[HSE06] lanthanum borogermanate stillwellite [P3_1, #144]: calculated least direct gap = 6.10 eV
[HSE06] LiIn2S3Br [R-3m, #166]: calculated least direct gap = 2.71 eV, calculated band gap with spin-orbit coupling = 2.71 eV
[HSE06] InGaO3 [Pna2_1, #33]: calculated least direct gap = 3.27 eV, calculated band gap with spin-orbit coupling = 3.27 eV; vs lab value: InGaO3 (β-Ga2O3 type, C2/m): band gap 3.3 eV (approximate)
[r²SCAN+rVV10] LaSbS2Br2 [P21/c]: calculated least direct gap = 2.49 eV
[r²SCAN+U] AcGeMoO6 [P312]: calculated least direct gap = 1.73 eV, calculated band gap with spin-orbit coupling = 1.64 eV
[r²SCAN+rVV10] C10H10Fe2O6Se2Sn [P-1, #2]: calculated least direct gap = 2.48 eV, calculated band gap with spin-orbit coupling = 2.43 eV
[HSE06] Rb3UCl6 [P2_1/c, #14]: calculated least direct gap = 2.98 eV
[GW (G0W0 from r²SCAN)] Ge3AsP2 [C2/m, #12]: calculated least direct gap = 1.40 eV, quasiparticle weight at valence top = 0.77, quasiparticle weight at conduction bottom = 0.78, calculated band gap with spin-orbit coupling = 1.22 eV, calculated least direct gap with spin-orbit coupling = 1.39 eV
[HSE06] MgIn2SnN4 [I-42m, #121]: calculated least direct gap = 1.31 eV
[r²SCAN+U] TlFeO(CO3) [P21/c]: calculated least direct gap = 2.35 eV
[r²SCANh] gallium antimonide: calculated least direct gap = 0.90 eV; vs lab value: band gap 0.8 eV (80 K, optical absorption edge)
[HSE06] RbCdMoF6 [Imma, #74]: calculated least direct gap = 3.19 eV